Computed values

Crystal, Symmetry, Case, Method, Remark, Result, observed
antifluorite dimagnesium germanide, Fm-3m, at 1.5 GPa, PBEsol, -, bulk modulus 59 GPa, Mg2Ge (Fm-3m) at ambient pressure: bulk modulus 54.6 GPa (Voigt average from measured stiffnesses)
full-Heusler LuPd2Sn, -, -, PBE, -, modulus of elasticity in shear 28 GPa; Young modulus 79 GPa, -
La1 Li1 Sn2, Cmcm, -, r2SCAN+rVV10, -, average volume per atom 24.9 Å^3/atom, -
Cu1 Mn1 Se2 Tl1, I-4m2, -, r2SCAN, -, ΔEf -0.60 eV atom⁻¹, -
erbium rhodium boride (ErRh4B4), I41/acd, -, r2SCAN, 4f levels left out, calculated energy band gap 0.00 eV, "band gap 0 eV (a metal, no gap)"
Al2 As1 In1 P2, I-4m2, -, PBEsol, -, ΔEf -0.40 eV atom⁻¹, -
Au3 Cs1 S2, P-3m1, -, r2SCAN+rVV10, -, average volume per atom 27.8 Å^3/atom, volume 28.11 Å³/atom (diffraction)
Ho1 In5 Tl4, Cmmm, -, r2SCAN, -, ΔEf -0.17 eV atom⁻¹, -
K3(BH4)Cl2, I-4m2, -, r2SCAN+rVV10, -, ρ 1.76 g/cc; energy relative to competing phases 6 meV/atom; cohesive energy 3.29 eV atom⁻¹, -
ordered In0.5Al0.5P, P3m1, -0.8% biaxial strain in the (0001) plane, GLLB-SC, -, me* 0.38 m₀, -
AuCu3-type ScPd3, -, -, r2SCAN, -, ρ 9.64 g/cc; cohesive energy 4.95 eV atom⁻¹; total density of states (TDOS) at EF 0.59 per eV per atom, -
B3 beryllium telluride, -, "+1.6% biaxial strain in the (001) plane, other dimensions held", PBEsol, -, strain energy 4.383 meV/atom; mean biaxial stress (tension positive) 2.133 GPa, -
rock-salt lead monoselenide, -, -, PBEsol, -, bulk modulus 54 GPa, "bulk modulus 47.9 GPa (rock salt, 298 K, high-pressure neutron powder diffraction)"
Al1 As2 B1, R3m, -, GW (G0W0@PBE), -, calculated Eg (direct) 1.312 eV, -
Ir2 P1 Rh4, P4/mmm, -, r2SCAN, -, ΔEf -0.23 eV atom⁻¹, -
B2 Ir3 Sc1, P6/mmm, -, r2SCAN, -, modulus of elasticity in shear 149 GPa; Young modulus 378 GPa, -